Calculated properties

We ran PBEsol on Co2ZrSi2 (I4/mmm) and found that its lowest zone-center optical phonon frequency (negative if imaginary) is 174.2 cm⁻¹, its α_V/3 (300 K) is 7.389 10⁻⁶/K, its thermodynamic Grüneisen parameter γ_th at room temperature is 1.633, its constant-pressure heat capacity at room temperature is 108.70 J/(mol K) and its third-law entropy at 298.15 K is 113.55 J/(mol K).

When HfTaNbC3 (I4mm) is calculated with PBEsol, the lowest zone-center optical phonon frequency (negative if imaginary) is 143.2 cm⁻¹, the α_V/3 (300 K) is 5.890 10⁻⁶/K, the thermodynamic Grüneisen parameter γ_th at room temperature is 1.977, the constant-pressure heat capacity at room temperature is 113.46 J/(mol K) and the third-law entropy at 298.15 K is 120.12 J/(mol K).

We ran PBEsol on NiCu3 (Pm-3m) and found that its lowest zone-center optical phonon frequency (negative if imaginary) is 188.5 cm⁻¹, its α_V/3 (300 K) is 12.51 10⁻⁶/K, its thermodynamic Grüneisen parameter γ_th at room temperature is 1.983, its constant-pressure heat capacity at room temperature is 96.28 J/(mol K) and its third-law entropy at 298.15 K is 118.08 J/(mol K).

We ran PBEsol on AlBP2 (R3m) and found that its lowest zone-center optical phonon frequency (negative if imaginary) is 128.4 cm⁻¹, its α_V/3 (300 K) is 4.006 10⁻⁶/K, its linear thermal expansion coefficient perpendicular to the c axis at room temperature is 5.113 10⁻⁶/K, its linear thermal expansion coefficient parallel to the c axis at room temperature is 1.792 10⁻⁶/K, its thermodynamic Grüneisen parameter γ_th at room temperature is 0.654 and its constant-pressure heat capacity at room temperature is 74.76 J/(mol K).

When hcp Hf (P6_3/mmc) (P = 1.5 GPa) is calculated with PBEsol, the lowest zone-center optical phonon frequency (negative if imaginary) is 78.18 cm⁻¹, the α_V/3 (300 K) is 6.017 10⁻⁶/K, the thermodynamic Grüneisen parameter γ_th at room temperature is 1.109, the constant-pressure heat capacity at room temperature is 25.14 J/(mol K) and the third-law entropy at 298.15 K is 44.60 J/(mol K). In the lab, Hf (P63/mmc) at ambient pressure shows a linear thermal expansion coefficient of 5.8 10⁻⁶/K, a Grüneisen parameter of 0.98 and a standard entropy of 43.6 J/(mol K) (298.15 K, evaluated compilation). In the lab, Hf (α, hcp, P63/mmc) at ambient pressure shows a heat capacity of 26.1 J/(mol K) (298 to 373 K).

When half-Heusler NbRuSb is calculated with PBEsol, the lowest zone-center optical phonon frequency (negative if imaginary) is 189.0 cm⁻¹, the α_V/3 (300 K) is 5.875 10⁻⁶/K, the thermodynamic Grüneisen parameter γ_th at room temperature is 1.626, the constant-pressure heat capacity at room temperature is 70.41 J/(mol K) and the third-law entropy at 298.15 K is 91.20 J/(mol K).

We ran PET-OMAD-S (machine-learned potential) on TiMoN2 (P-6m2) and found that its lowest zone-center optical phonon frequency (negative if imaginary) is 229.6 cm⁻¹, its α_V/3 (300 K) is 5.618 10⁻⁶/K, its linear thermal expansion coefficient perpendicular to the c axis at room temperature is 5.460 10⁻⁶/K, its linear thermal expansion coefficient parallel to the c axis at room temperature is 5.934 10⁻⁶/K, its thermodynamic Grüneisen parameter γ_th at room temperature is 1.591 and its constant-pressure heat capacity at room temperature is 73.28 J/(mol K).

We ran PET-OMAD-S (machine-learned potential) on CdZnTe2 (R3m) and found that its lowest zone-center optical phonon frequency (negative if imaginary) is 36.00 cm⁻¹, its α_V/3 (300 K) is 6.908 10⁻⁶/K, its thermodynamic Grüneisen parameter γ_th at room temperature is 0.676, its constant-pressure heat capacity at room temperature is 97.24 J/(mol K) and its third-law entropy at 298.15 K is 175.44 J/(mol K).